First-principles data

| Crystal | Space group | Case | Theory | Remark | Result | observed |
|---|---|---|---|---|---|---|
| rhombohedral BaNiCr2O8 | R-3 | - | r2SCAN+U and HSE06 | - | highest polar longitudinal frequency 990 cm-1 | - |
| Pd4Cu3Zn | I4/mmm | - | r2SCAN meta-GGA | - | absorption of a small sphere in water (400 to 700 nm) 19 μm²/μm³; absorption of a small sphere in water (700 to 1350 nm) 5.0 μm²/μm³ | - |
| monoclinic Pd5Bi | C2/m | - | r2SCAN meta-GGA | - | elastic constant (C46) -17.6 GPa | - |
| Ca2Sn3O8 | C2/m | - | r2SCAN+U, scaled to measurement | - | energy of Mn²⁺'s emission from r2SCAN+U 2.04 eV | - |
| trigonal HgTiVI6 | P312 | - | r2SCAN+U+rVV10 | - | net moment 0.33 μB/atom | - |
| AgPdF6 | P-1 | - | r2SCAN and HSE06 | - | electronic permittivity 3.60; ionic permittivity 2.31; refractive index 1.90; birefringence 0.148; reflectance below the gap 0.096; electronic polarisability 11.8 Å³ per formula unit | - |
| monoclinic Ba2Ir2Sn2B | C2/m | - | r2SCAN meta-GGA | - | unscreened plasma energy of free electrons 2.58 eV; least unscreened plasma energy over polarisations 1.62 eV; lowest plasmon 11.20 eV; sunlight absorbed by an opaque piece 55 %; daylight through a 10 nm film 37 %; width of hyperbolic range 0.00 eV | - |
| Pd3P in contact with GaN (0001) | - | - | r2SCAN with HSE06 band edges | this method failed its lab check | electron barrier 1.15 eV; hole barrier 2.01 eV | - |
| Fe4Ni5Rh2 | P-1 | - | r2SCAN meta-GGA | - | nearest neighbours (Fe–Fe) 2.49 Å; nearest neighbours (Fe–Ni) 2.49 Å; nearest neighbours (Ni–Rh) 2.54 Å | - |
| orthorhombic SrPtAs2 | Cmcm | - | r2SCAN meta-GGA | - | electrons per atom (filled shells, Pt 5d) 8.9; band centre from the Fermi level (filled shells, Pt 5d) -3.92 eV; electrons per atom (filled shells, As 4s) 1.8; band centre from the Fermi level (filled shells, As 4s) -11.25 eV; electrons per atom (filled shells, As 4p) 3.8; band centre from the Fermi level (filled shells, As 4p) -3.63 eV | - |
| PrSmBr5 | P21/m | - | HSE06 hybrid DFT | 4f levels left out | computed band gap 0.91 eV | - |
| orthorhombic La3Mg4Si4 | Immm | - | r2SCAN meta-GGA | - | volume 22.8 Å³/atom | - |
| orthorhombic HfTiCuGa2Al3 | Pmm2 | - | GGA-PBEsol | - | volume 15.3 Å³/atom | - |
| orthorhombic TaMoB4 | Immm | - | r2SCAN meta-GGA | - | energy of formation -0.49 eV/atom | - |
| ordered inverse spinel Zn2TiO4 | - | free carriers (electrons) | r2SCAN with spin–orbit coupling | - | Seebeck coefficient at 600 K (doping 1e+18 per cm³) -670 μV/K; Seebeck coefficient at 600 K (doping 1e+19 per cm³) -472 μV/K; Seebeck coefficient at 600 K (doping 1e+20 per cm³) -278 μV/K; Seebeck coefficient at 600 K (doping 1e+21 per cm³) -109 μV/K | - |
| tetragonal RuPd3Pt12 | P4/mmm | - | r2SCAN meta-GGA | - | electrons per atom (filled shells, Ru 4d) 7.1; band centre from the Fermi level (filled shells, Ru 4d) -3.04 eV; electrons per atom (filled shells, Pd 4d) 9.2; band centre from the Fermi level (filled shells, Pd 4d) -2.83 eV; electrons per atom (filled shells, Pt 5d) 8.9; band centre from the Fermi level (filled shells, Pt 5d) -3.41 eV | - |
| hexagonal Cs2S | P6_3/mmc | - | r2SCAN+rVV10 shifted to the HSE06 gap | - | refractive index at 589 nm (across c) 2.14; refractive index at 589 nm (along c) 2.05 | - |
| Mg4Ag2Zn | R-3m | - | r2SCAN meta-GGA | - | reflectance (450 nm) 83 %; reflectance (550 nm) 82 %; reflectance (633 nm) 74 %; reflectance (650 nm) 72 % | - |
| orthorhombic LaYRh6B4 | Pmmm | - | r2SCAN meta-GGA | - | resistivity times mean free path along worst axis 30.8 ×10⁻¹⁶ Ω m² | - |
| triclinic Co2Ag3Al2 | P-1 | - | MGGAC | - | density of states within about 0.4 eV of the Fermi level 0.551 states/eV per atom | - |
| orthorhombic Co3TiO8 | Immm | - | r2SCAN meta-GGA | - | density 5.40 g/cm³; energy above competing phases 74 meV/atom; cohesive energy 5.06 eV/atom; states at Fermi level 0.24 per eV per atom | - |
| LaRu3B2 | P6/mmm | (10-10) surface, ending in half a plane of LaRu over B | r2SCAN meta-GGA | - | tensile surface stress averaged over directions 1.2 N/m | - |
| trigonal Ca3Au4Zn2In2 | P-3m1 | - | r2SCAN meta-GGA | - | quadrupole coupling size (In) 22.1 MHz; highest NQR line (In) 3.68 MHz | - |
| tetragonal ZrNi2Pt | P4/mmm | - | r2SCAN meta-GGA | - | elastic constant (C11) 317 GPa; elastic constant (C12) 155 GPa; elastic constant (C13) 151 GPa; elastic constant (C33) 286 GPa; elastic constant (C44) 109 GPa; elastic constant (C66) 81.8 GPa | - |
| Sb2S3 (100) [Pnma] grown on Ba4As2O (001) [I4/mmm] | - | - | r2SCAN+rVV10 | - | work of separation 0.81 J/m²; shortest distance across 2.57 Å; interface dipole 1.25 eV | - |
| tetragonal TiTa2Cr | P4/mmm | - | r2SCAN meta-GGA | - | density 11.90 g/cm³; mean distance to the nearest neighbour 2.711 Å; lattice constant a 3.109 Å; lattice constant c 6.665 Å; mean distance from the Ta site to its 13 nearest neighbours 2.887 Å | - |
| tetragonal Au2InGaTe4 | I-4 | - | r2SCAN+rVV10 | - | mean Bader charge (Au) -0.25 e; mean Bader charge (In) 0.80 e; mean Bader charge (Ga) 0.67 e; mean Bader charge (Te) -0.24 e | - |
| pyroxene CaNiGe2O6 | - | - | r2SCAN+U and HSE06 | - | electronic permittivity 3.39; ionic permittivity 5.60; refractive index 1.84; birefringence 0.041; reflectance below the gap 0.088; electronic polarisability 12.5 Å³ per formula unit | - |
| orthorhombic ScZr14Ti | Amm2 | - | r2SCAN meta-GGA | - | site moments (Sc) -0.04 μB; site moments (Ti) 0.79 μB | - |
| Cu2MgSnSe4 | I-42m | - | r2SCAN meta-GGA | - | gap slope with pressure 45.0 meV/GPa; computed gap slope with log volume -2.68 eV; computed least direct gap slope with log volume -2.68 eV; hydrostatic bulk modulus 59.5 GPa | - |
| tetragonal CrMoO4 | I4_1md | - | r2SCAN+U | - | magnetisation 0.73 T | - |
| SrZnO2 | Pnma | - | DD-r2SCANH with spin-orbit coupling | - | computed band gap 5.06 eV | SrZnO2 (Pnma): band gap 3.95 eV (nanostructure, optical absorption edge) |